First-principles data

Crystal, Symmetry, System, Theory, Result, expt.
PbCl2-type SnCl2, -, -, r²SCAN+rVV10, atomic volume 26.9 Å³/atom, volume = 26.49 Å³/atom (diffraction)
CuBiBaS3, Cmcm, -, r²SCAN, density ρ 5.81 g cm⁻³; signed distance to the hull of all other phases (positive above) -8 meV atom⁻¹; cohesion energy 3.94 eV atom⁻¹, -
Mo5GeB2, I4/mcm, -, r²SCAN, total magnetic moment per atom 0.00 μ_B/atom, -
CuAgI2, I-42d, -, HSE06, theoretical electronic band gap 2.43 eV, -
SnInGd2Li2, P-4m2, -, r²SCAN, K0 47 GPa, -
SnSSe, P63mc, "two-dimensional crystal, 1 layer", PET-MAD-S 1.6+D3(BJ) (machine-learned potential), cleavage energy 0.30 J/m^2, -
LaRbO2, R-3m, -, derived from G0W0 with the Bethe-Salpeter equation (from r²SCAN), theoretical absolute difference between the optical band gap and 5.2 eV 0.34 eV, -
CrSr2O4Cl, Pbcm, -, r²SCAN+U, ΔEf -2.75 eV atom⁻¹, -
Cu3IrH6, P-31c, -, HSE06, theoretical minimum direct energy gap 2.38 eV, -
WNb, Imma, -, PBEsol, "lowest principal resistivity ρ_min at 300 K (phonon scattering only) 4.46 uOhm cm; ratio of the resistivity along the least conductive direction to that along the most conductive 1.33; phonon contribution to the electrical resistivity at 77 K (Ziman formula) 0.64 uOhm cm; relative temperature coefficient of the electron-phonon resistivity, d(ln ρ)/dT, at 300 K 0.373 % per K; Drude transport lifetime τtr at T = 300 K 17.4 fs; Drude plasma frequency ωp from PBEsol 7.49 eV", -
CuAu-ordered CuInS2, P-4m2, temperature: 300, "Boltzmann equation in PET-MAD, on a structure that the potential relaxed and DFT didn't", "off-diagonal share of the lattice thermal conductivity at 300 K in an MLIP-based BTE calculation 1 %; fraction of the scattering of heat-carrying phonons arising from four-phonon (4ph) processes at 300 K in a Boltzmann transport calculation with a machine learning interatomic potential (MLIP) 28 %; Λ at κ_cum/κL = 0.5 (MLP-based phonon BTE, 300 K) 147.6 nm", -
Au2S, Pn-3m, -, HSE06+D3, ΔEf 0.03 eV atom⁻¹, -
MoO3-II, -, -, r²SCAN+rVV10, total magnetic moment per atom 0.00 μ_B/atom, -
Ca6GeBi2, P-62m, -, r²SCAN+rVV10, ΔEf -0.81 eV atom⁻¹, -
MnCl2, P42/mnm, transition: Néel, "r²SCAN linear response, Monte Carlo", T_N (linear response) 144 K, MnCl2 (R-3m): Néel temperature = 2 K (complex magnetic order)
YRbS2, R-3m, -, PBE, hole effective mass (harmonic mean over directions) 0.561 m0, -
double perovskite MnNiLa2O6, P21/c, "double counting: following, kelvin: 600", "PBEsol+DMFT at 600 K, paramagnetic", PM-phase electronic gap within DMFT 0.3 eV; max. local √⟨m_z²⟩ (DMFT) 3.15 μ_B, MnNiLa2O6 (P21/c): band gap = 1.4 eV
Ti5Se4S2Cl8, P3, -, r²SCAN+rVV10, density ρ 3.00 g cm⁻³; signed distance to the hull of all other phases (positive above) 28 meV atom⁻¹; cohesion energy 4.36 eV atom⁻¹, -
Ir2Ca2Ge, C2/c, -, r²SCAN, density ρ 8.60 g cm⁻³; cohesion energy 5.17 eV atom⁻¹; N(EF) 0.18 per eV per atom, -
VCsF3, P63/mmc, "double counting: following, kelvin: 600", PBEsol+DMFT at 600 K, "magnetic-ion character at the poorer band edge in DMFT, set to 0 if gapless or if a wide band determines the gap 87 %", -
zinc-blende CdTe, -, -, PBEsol on HSE06 bands + spin-orbit coupling, isotropically averaged electron mobility μe at 300 K 1282 cm² V⁻¹ s⁻¹; hole mobility μh at 300 K (averaged over directions) 102.0 cm² V⁻¹ s⁻¹, "electron mobility = 1000 cm²/(V s) (zincblende, 300 K), hole mobility = 100 cm²/(V s) (300 K, undoped)"
TiCoIrBe, F-43m, -, r²SCAN, minimum directional plasma frequency 1.18 eV; largest principal plasma frequency 1.18 eV; rms Fermi velocity 3.05 10⁵ m/s; ρ0λ 119.1 10⁻¹⁶ Ω m²; ρ0λ along the optimal transport axis 119.1 10⁻¹⁶ Ω m²; worst-axis ρλ product 119.1 10⁻¹⁶ Ω m², -
Tl3BiI6, C2/m, -, r²SCAN+rVV10, density ρ 6.21 g cm⁻³; signed distance to the hull of all other phases (positive above) 51 meV atom⁻¹; cohesion energy 2.43 eV atom⁻¹, -
HgK4P2, R-3m, -, PET-OMAD-S (machine-learned potential), atomic volume 34.7 Å³/atom, volume = 35.78 Å³/atom (diffraction)